Computed values

[MACE-MPA-0 (machine-learned potential)] ZrNbTiN3 in P6322: wavenumber of the lowest-lying optical phonon at the Brillouin zone centre (negative if imaginary) = 129.0 1/cm
[r²SCAN+D3(BJ)] 2H-SnS2 in P-3m1, +0.8% uniaxial strain along [11-20]: wavenumber of the lowest-lying optical phonon at the Brillouin zone centre (negative if imaginary) = 204.6 1/cm, κl,avg (300 K) = 11.19 W m⁻¹ K⁻¹, lattice thermal conductivity κ⊥ (normal to c) at 300 K = 15.71 W m⁻¹ K⁻¹, lattice thermal conductivity κL along c at 300 K = 2.166 W m⁻¹ K⁻¹, average lattice thermal conductivity of the isotopically pure crystal at 300 K = 11.43 W m⁻¹ K⁻¹; vs observed: SnS2 (P-3m1): thermal conductivity = 3.45 W/(m K) (nanostructure, 16 nm, in the basal plane, 295 K, microfabricated thermoelectric measurement platform)
[DFT-r2SCAN] tetragonal Zr2Ir in I4/mcm: wavenumber of the lowest-lying optical phonon at the Brillouin zone centre (negative if imaginary) = 83.93 1/cm
[PET-OMat-S (machine-learned potential)] hexagonal Zr6GaZn in P-6m2: wavenumber of the lowest-lying optical phonon at the Brillouin zone centre (negative if imaginary) = 84.55 1/cm
[PBEsol+D3] trigonal KGeAs in P3m1: wavenumber of the lowest-lying optical phonon at the Brillouin zone centre (negative if imaginary) = 96.88 1/cm
[DFT-PBEsol] tetragonal Rb2MnH4 in I4/mmm (remark: not the ground state): wavenumber of the lowest-lying optical phonon at the Brillouin zone centre (negative if imaginary) = 73.13 1/cm
[MACE-MPA-0+D3(BJ) (machine-learned potential)] ZnIn2SnN4 in I-4, on the lattice of ZnGa2SnN4: wavenumber of the lowest-lying optical phonon at the Brillouin zone centre (negative if imaginary) = 89.43 1/cm
[SevenNet-0 (machine-learned potential)] TaVIr2O8 in Immm: wavenumber of the lowest-lying optical phonon at the Brillouin zone centre (negative if imaginary) = 60.70 1/cm
[DFT-PBEsol] cubic perovskite BaNbO3: wavenumber of the lowest-lying optical phonon at the Brillouin zone centre (negative if imaginary) = 129.3 1/cm
[DFT-r2SCAN] monoclinic SrY2F8 in C2/m, -1% strain applied along the [001] axis: wavenumber of the lowest-lying optical phonon at the Brillouin zone centre (negative if imaginary) = 28.46 1/cm, direction-averaged optical dielectric constant = 2.417, mean long-wavelength refractive index = 1.554
[DFT-PBEsol] orthorhombic B3P2Sb in Imm2: wavenumber of the lowest-lying optical phonon at the Brillouin zone centre (negative if imaginary) = 170.9 1/cm, κl,avg (300 K) = 140.5 W m⁻¹ K⁻¹, average lattice thermal conductivity of the isotopically pure crystal at 300 K = 155.9 W m⁻¹ K⁻¹
[DFT-PBEsol] monoclinic Cs3KRb2Au3Br3 in Cm: wavenumber of the lowest-lying optical phonon at the Brillouin zone centre (negative if imaginary) = 29.29 1/cm, direction-averaged optical dielectric constant = 3.240, mean long-wavelength refractive index = 1.800
[DFT-PBEsol] Cu2CdSiSe2Te2 in Fmm2: wavenumber of the lowest-lying optical phonon at the Brillouin zone centre (negative if imaginary) = 40.19 1/cm, κl,avg (300 K) = 3.608 W m⁻¹ K⁻¹, average lattice thermal conductivity of the isotopically pure crystal at 300 K = 3.656 W m⁻¹ K⁻¹
[DFT-PBEsol] Ti4TaRh3 in P4/mmm, on the lattice of Ti4TaCu3: wavenumber of the lowest-lying optical phonon at the Brillouin zone centre (negative if imaginary) = 53.55 1/cm
[PET-OMat-S (machine-learned potential)] Sn4BiAs2 in P1: wavenumber of the lowest-lying optical phonon at the Brillouin zone centre (negative if imaginary) = 14.19 1/cm
[DFT-PBEsol] Na3LiSr2O4 in Cm, -1% biaxial strain in the (100) plane: wavenumber of the lowest-lying optical phonon at the Brillouin zone centre (negative if imaginary) = 95.42 1/cm, direction-averaged optical dielectric constant = 3.426, mean long-wavelength refractive index = 1.851
[DFT-r2SCAN] Sr2ScSbO6 in I4/m, -0.8% biaxial strain in the (110) plane: wavenumber of the lowest-lying optical phonon at the Brillouin zone centre (negative if imaginary) = -63.82 1/cm, direction-averaged optical dielectric constant = 3.886, mean long-wavelength refractive index = 1.971
[DFT-PBEsol] rhombohedral TiHgSe2 in R3m: wavenumber of the lowest-lying optical phonon at the Brillouin zone centre (negative if imaginary) = 15.03 1/cm
[DFT-r2SCAN] Hf4Mn in I4/m, on the lattice of Ta4Mn: wavenumber of the lowest-lying optical phonon at the Brillouin zone centre (negative if imaginary) = 51.81 1/cm
[DFT-HSE06] orthorhombic WSnO4 in Pnna, +1.5% equibiaxial strain in (100): wavenumber of the lowest-lying optical phonon at the Brillouin zone centre (negative if imaginary) = -46.43 1/cm
[DFT-PBEsol] rhombohedral ordered LiCd0.5Zn0.5As in R3m: wavenumber of the lowest-lying optical phonon at the Brillouin zone centre (negative if imaginary) = 56.67 1/cm, κl,avg (300 K) = 3.878 W m⁻¹ K⁻¹, lattice thermal conductivity κ⊥ (normal to c) at 300 K = 3.954 W m⁻¹ K⁻¹, lattice thermal conductivity κL along c at 300 K = 3.725 W m⁻¹ K⁻¹, average lattice thermal conductivity of the isotopically pure crystal at 300 K = 3.936 W m⁻¹ K⁻¹
[SevenNet-l3i5 (machine-learned potential)] tetragonal Cs2Sr2PBi in P4mm: wavenumber of the lowest-lying optical phonon at the Brillouin zone centre (negative if imaginary) = 28.75 1/cm
[MACE-MPA-0 (machine-learned potential)] L12 TiIr3 in Pm-3m, +1% equibiaxial strain in (111): wavenumber of the lowest-lying optical phonon at the Brillouin zone centre (negative if imaginary) = 115.7 1/cm
[DFT-HSE06] trigonal PtNiSi in P3m1: wavenumber of the lowest-lying optical phonon at the Brillouin zone centre (negative if imaginary) = 100.6 1/cm